Computed values

| crystal | symmetry | case | functional | remark | result | measured |
|---|---|---|---|---|---|---|
| scandium magnesium oxide Sc3MgO | Cmmm | - | DFT-r2SCAN | - | elastic tensor component C11 165 GPa; elastic tensor component C12 22.7 GPa; elastic tensor component C13 57.0 GPa; elastic tensor component C22 167 GPa; elastic tensor component C23 63.2 GPa; elastic tensor component C33 140 GPa | - |
| Sr2SnSbAs | P21/m | - | r2SCAN+rVV10 | - | electron effective mass along [010] 0.10 m₀; conduction-band effective mass at 2° from the c axis 0.31 m₀; effective mass of electrons at an angle of 2° to the normal of the (100) plane 0.84 m₀ | - |
| Li2InAsS4 | I-42m | - | DFT-r2SCAN | - | reciprocal of the direction-averaged inverse hole effective mass 0.622 m₀ | - |
| CuMg14BS16 | I-42m | - | r2SCANh | - | ΔEf -1.5 eV/atom | - |
| RaAs2O6 | P-31m | uniaxial strain ε = +2.4% along [1-100] | HSE06+BSE | - | exciton binding energy (lowest direct state) 0.718 eV; refractive index n at 589 nm with electron-hole interaction 1.950 | - |
| silver zinc indium selenide AgZnInSe3 | Cm | - | HSE06 + spin-orbit coupling | - | conductivity-to-relaxation-time ratio (undoped, most conductive direction, 600 K) 0.00084 ×10¹⁸ per Ω m s; conductivity-to-relaxation-time ratio (undoped, most conductive direction, 900 K) 0.029 ×10¹⁸ per Ω m s; σ/τ (no doping, second principal direction, T = 600 K) 0.00058 ×10¹⁸ per Ω m s; σ/τ (no doping, second principal direction, T = 900 K) 0.020 ×10¹⁸ per Ω m s; σ3/τ (undoped, 600 K) 0.00052 ×10¹⁸ per Ω m s; σ3/τ (undoped, 900 K) 0.018 ×10¹⁸ per Ω m s | - |
| magnesium mercury zinc selenide MgHg2ZnSe4 | I-4 | - | Boltzmann equation in r2SCAN+rVV10 | - | wave-like tunneling fraction of the lattice thermal conductivity at 300 K from the Boltzmann transport equation with r2SCAN 18.38 %; lattice thermal conductivity anisotropy κ_max/κ_min at 300 K (dispersion-corrected r2SCAN) 1.15; lattice thermal conductivity along the least conductive direction at 300 K (dispersion-corrected r2SCAN) 0.58 W m-1 K-1; mean phonon Γ/ω (r2SCAN+vdW, 300 K) 5.7 %; orientation-averaged phonon thermal conductivity at 300 K from r²SCAN Boltzmann transport calculations 0.60 W m-1 K-1 | - |
| rubidium iron oxide Rb2Fe4O7 | P-31m | - | r2SCAN+U | - | volume 13 A^3/atom | - |
| BiScO3 | C2/c | neutral O vacancy, O-rich | DFT-r2SCAN | - | formation energy E_f 4.6 eV | - |
| RuAsO4 | I41md | absolute temperature 600 K | DFT-r2SCAN | - | phononic part of the thermal conductivity 6.2 W m-1 K-1; lattice thermal conductivity without isotope scattering 6.2 W m-1 K-1; lattice thermal conductivity at a crystallite size of 100 nm 4.9 W m-1 K-1; thermal diffusivity due to phonons 1.7 mm²/s; heat capacity at constant volume (Cv) 3.75 MJ/(m³ K); anharmonic phonon linewidth as a percentage of phonon frequency (weighted by heat capacity) 3.4 | - |
| perovskite SrGeO3 | - | r2SCAN-D4 optimized structure | DFT-r2SCAN | of the electrons alone, at long wavelengths | refr. index 2.06; birefringence magnitude 0.000 | - |
| AgIn3As2S2 | P-4m2 | at 4.5 GPa | DFT-HSE06 | - | calculated band gap 0.9 eV | - |
| amorphous In82Zn12W6 oxide | - | - | r2SCAN+rVV10 | a learned potential made the glass; this method failed its lab check; its conductivities tend to be low | Allen-Feldman thermal conductivity at 100 K 0.432 W m-1 K-1; Allen-Feldman thermal conductivity at 150 K 0.562 W m-1 K-1; Allen-Feldman thermal conductivity at 200 K 0.650 W m-1 K-1; Allen-Feldman thermal conductivity at 250 K 0.711 W m-1 K-1; Allen-Feldman thermal conductivity at 400 K 0.802 W m-1 K-1; Allen-Feldman thermal conductivity at 500 K 0.829 W m-1 K-1 | - |
| strontium ruthenium oxide SrRuO3 | P21/m | (0 0 1) facet, O termination above RuO, from the bulk band edges | DFT-HSE06 | - | surface IP 5.8 eV | - |
| magnesium cadmium zinc oxide MgCd2ZnO4 | Imma | F substituting for O (F_O), Wyckoff position 8h (0, 0.02, 0.26) | r2SCAN with HSE06 band edges | further charges may be stable | transition level ε(0/1+) measured from the VBM 1.92 eV; transition level ε(0/1+) measured down from the CBM 0.01 eV | - |
| Pd-Cu-Au compound PdCu6Au | P4/mmm | - | DFT-r2SCAN | - | g(EF) 0.24 per eV per atom | - |
| C15 NbCr2 | Fd-3m | - | PBE+D3 | - | bulk modulus 243 GPa | bulk modulus 229.4 GPa (experiment quoted from Chu et al. 1995) |
| Sc2PO | R-3m | - | DFT-PBEsol | - | bulk modulus 132 GPa | - |
| barium bismuth phosphide Ba3BiP | Pnma | neutral vacant Bi site (Va_Bi), Bi-rich limit | r2SCAN+rVV10 | - | defect formation energy (no ionic relaxation) 3.49 eV | - |
| InPS4 | I-4 | Sn on In's site, in the growth that favours it most | r2SCAN with HSE06 band edges | further charges may be stable | defect formation energy ΔHD,q (q = +1, EF = EV) -0.88 eV; defect formation energy ΔHD,q (q = 0, EF = EV) 0.98 eV; defect formation energy ΔHD,q (q = -1, EF = EV) 2.83 eV | - |
| Mg4NiZn | I4/mcm | - | DFT-r2SCAN | - | ΔEf -0.1 eV/atom | - |
| SrSeO4 | P21/c | vacant O site (Va_O), 4e site (0.41, 0.22, 0.12), in equilibrium with the decomposition products of the host | r2SCAN with HSE06 band edges | further charges may be stable | defect formation energy at mid-gap 0.21 eV | - |
| amorphous Si56Ge36Ca8 oxide | - | - | r2SCAN+rVV10 | a learned potential made the glass | material density 2.93 g/cm3 | - |
| Sr-Pt-Zn compound Sr2PtZn | R3m | - | r2SCAN+rVV10 | - | bulk modulus 29 GPa | - |
| Sc-Hf-Au-In compound ScHf7Au8In8 | F-43m | - | DFT-r2SCAN | - | volume 22 A^3/atom | - |
| Li2TeF6 | P-31m | - | AM05 | - | volume 12 A^3/atom | - |
| calcium hafnium oxide Ca2Hf3O8 | C2/m | - | DFT-HSE06 | - | calculated band gap 5.8 eV | - |
| Ti2ZnN MAX phase | - | +1% biaxial strain parallel to (0001) | TM | - | volume 13 A^3/atom | - |
| CaNbVO6 | Cm | - | G0W0+BSE | - | exciton binding energy (lowest direct state) 1.206 eV; optical gap (lowest bright exciton) 3.549 eV; refractive index n at 589 nm with electron-hole interaction 2.231 | - |
| Co2GeO3 | P-1 | absolute temperature 600 K | r2SCAN+U | - | intragranular κ_lat along the a axis (grain size 100 nm) 2.1 W m-1 K-1; κL along b in a single 100 nm grain 1.6 W m-1 K-1; c-axis κph within one 100 nm crystallite 2.2 W m-1 K-1 | - |
| potassium barium rhodium oxide K2BaRhO4 | I-4m2 | - | r2SCAN shifted to the HSE06 gap | - | calculated E_onset − Eg 0.14 eV; direct optical absorption onset E_onset at 10 μm⁻¹ 2.94 eV; direct optical absorption coefficient α at λ = 589 nm 0.00 per μm; maximum theoretical PV efficiency for a 0.5-micrometer-thick absorber (direct absorption only) 9.3 % | - |
| amorphous Nb47Ti47Si6 oxide | - | - | r2SCAN+rVV10 | a learned potential made the glass | material density 4.09 g/cm3 | - |